According to MACE-MPA-0 (machine-learned potential), In4SbP3 [P-43m] has a B<sub>0</sub> of 59 GPa.

At the DFT (PBE) level, zinc blende ZnS (ε<sub>biax</sub> = +2% in the (001) plane) shows a volume of 20.4 Å^3/atom. Measurements on unstrained ZnS (F-43m) find a volume of 19.78 Å³/atom (diffraction).

At the a study of an altermagnet's splitting in HSE06 (with r2SCAN's k-mesh correction) level, LiCuMnS2 [Fdd2] shows an average altermagnetic spin splitting (HSE06) of 0.077 eV.

According to DFT-LDA, a 2D sheet of GeIn<sub>2</sub>Te<sub>4</sub> has a D(E) averaged from about 0.4 eV below to about 0.4 eV above E<sub>F</sub> of 0.308 states/eV per atom.

According to r2SCAN+rVV10, BiNaKSbSe<sub>4</sub> [C2] has a volume of 28.9 Å^3/atom.

At the r2SCAN meta-GGA level, MoTiC [P3m1] (remark: without LO-TO splitting) shows a highest-frequency Γ mode without LO–TO splitting of 659 cm-1.

At the r2SCAN+U level, MnNiTeO<sub>6</sub> [P312] shows a calculated density of 6.16 g/cm³ and a Fermi-level density of states of 0.015 per eV per atom.

At the r2SCAN+D3(BJ) level, a sheet of rhombohedral Bi2Te3 [R-3m] (2 layers) shows a cleaving energy of 0.32 J/m2.

According to r2SCAN meta-GGA, Cs2Nb3Sn5I [P-6m2] (remark: the magnetic order is undecided) has a maximum atomic magnetic moment μ<sub>max</sub> of 0.10 Bohr magnetons, a saturation magnetisation μ_0M_s of 0.01 T, an absolute DOS spin polarization at E<sub>F</sub> of 3 % and an energy change from FM to the most stable non-FM ordering of 3 meV per magnetic atom.

According to HSE06 hybrid DFT, KCaYSe3 [P21/m] has a calculated min. direct gap of 2.76 eV.

According to DFT (PBEsol), NbSnO<sub>3</sub> [Pm-3m] has a lowest Γ-point phonon frequency excluding acoustic modes (imaginary reported as negative) of -79.29 cm-1.

At the r2SCAN meta-GGA level, Sn<sub>3</sub>CuOs<sub>2</sub>Nb<sub>3</sub> (001) [Cc] (remark: may be polar) shows a surface energy σ of 1.85 J/m2.

According to r2SCAN meta-GGA, GaCoY [Pnma] has a calculated density of 6.62 g/cm³, an E<sub>compound</sub> − E<sub>competing</sub> phases of 52 meV per atom, an atomization energy per atom of 4.35 eV per atom and a Fermi-level density of states of 0.59 per eV per atom.

At the DD-r2SCANH level, Li2B4O7 [I41cd] shows an E<sub>g</sub>^dir − E<sub>g</sub> (DD-r2SCANH) of 0.07 eV.

According to HSE06@PBE, NbNaO<sub>3</sub> [R3c] has a calculated energy band gap of 4.57 eV. When NbNaO3 (Pbcm) is measured, the optical gap is 3.5 eV (at an unstated temperature, by electron energy-loss spectroscopy, on a polycrystal).

According to r2SCAN+rVV10, Cs2TlBiI6 [R-3] has a volume of 48.2 Å^3/atom.

According to r2SCAN meta-GGA, Sn<sub>2</sub>GaLi<sub>3</sub> [I4<sub>1</sub>/amd] has an enthalpy of formation of -0.34 eV per atom.

At the r2SCAN+rVV10 level, InThTe [P4/nmm] shows a magnetic moment of 0.00 Bohr magnetons per atom.

At the rev-vdW-DF2 level, a 2D sheet of alpha-SnS [Pnma] (3-layer) shows a cleaving energy of 0.52 J/m2.

According to r2SCAN+rVV10, Y<sub>3</sub>PS<sub>3</sub> [R3c] has a magnetic moment of 0.00 Bohr magnetons per atom.

According to r2SCAN+rVV10, ZnNaSb [P4/nmm] has a G-modulus of 16 GPa and a tensile modulus of 42 GPa.

At the DFT (PBE) level, γ-VH2 [Fm-3m] shows a B<sub>0</sub> of 176 GPa.

According to r2SCAN meta-GGA, NbVHfN<sub>3</sub> [I4mm] has a D(E) averaged from about 0.2 eV below to about 0.2 eV above E<sub>F</sub> of 0.519 states/eV per atom, a direction-averaged Drude plasma frequency of 6.396 eV, an in-plane Drude plasma frequency of 7.810 eV, an intraband plasma frequency ω<sub>p</sub> (E ∥ c) of 0.868 eV, a (ρλ)_avg over directions of 7.263 10⁻¹⁶ Ω m² and a (ρλ)_ab of 4.872 10⁻¹⁶ Ω m².

At the r2SCAN meta-GGA level, smirnite (Bi<sub>2</sub>O<sub>5</sub>Te) (remark: without LO-TO splitting) shows a highest-frequency Γ mode without LO–TO splitting of 765 cm-1. In experiments on Bi2O5Te (Aem2), the highest zone-centre phonon is 762 cm⁻¹ (nanostructure, 20 nm, Raman).